Computed values

When tetragonal red lead (gap: HSE06, wavelength: 589, thickness: 500) is calculated with r²SCAN with independent particles and HSE06's gap, at long wavelengths, the n(0) (IPA) is 2.26 and the long-wavelength birefringence in the independent-particle approximation is 0.009. Measurements on it find a refractive index of 2.42 (at 671 nm, mineralogical index in lithium light) and a size of the birefringence of 0.01 (tetragonal, at 589 nm).
We ran r2SCAN on NaLiCO₃ (lithium sodium carbonate) (C2/m) and found that its total magnetic moment per atom is 0.00 Bohr magnetons per atom.
We ran PBE+MBD-FI on Ta2O3BrCl3 (Cm) (scheme: MBD-FI, parts: layers) and found that its equilibrium volume V0 calculated with PBE+MBD-FI is 23.53 A^3/atom and its exfoliation energy E_exf calculated with PBE+MBD-FI is 7.9 meV Å⁻².
When NiZr₂N₂ (I4/mmm) is calculated with r2SCAN, the crystal density is 7.41 g/cm³, the cohesive energy is 6.68 eV/atom and the density of states at the Fermi energy is 0.40 per eV per atom.
We ran r²SCAN+rVV10 on TlH₃S₂ (Pmc2₁) and found that its calculated direct band gap is 2.42 eV.
When beta-Li3PO4 (Pmn21) is calculated with G0W0 with the Bethe-Salpeter equation (from r²SCAN) (remark: estimated for the indirect exciton, with the direct one at 8.73 eV), the calculated Eg^opt (G0W0+BSE) is 8.61 eV. Measurements on Li3PO4 (Pnma) find an optical gap of 8.37 eV (single crystal, 78 K, optical absorption edge at K = 100 cm-1).
We ran PBEsol on Ta₂Re₃ (R3̄m) and found that its V/N is 15.7 A^3/atom.
When NaZn(CO₃)(OH) (Pc) is calculated with HSE06, the calculated energy gap is 5.70 eV.
When NaSrHg₂Pb₂ (P6̄m2) is calculated with PBEsol, the ρ(300 K) for 8 nm × 8 nm wire is 38.9 μΩ cm.
When Cs₂NaSbSe₄ (Fddd) is calculated with r²SCAN+rVV10, the crystal density is 4.00 g/cm³, the decomposition energy (negative if stable) is 72 meV atom⁻¹ and the cohesive energy is 2.98 eV/atom.
We ran HSE06 on Si4P3H7 (P31m) and found that its calculated energy gap is 3.32 eV.
When Sr₃La₂Sn₃ (P6₃/mcm) is calculated with r2SCAN, the formation energy from the elements is -0.78 eV/atom.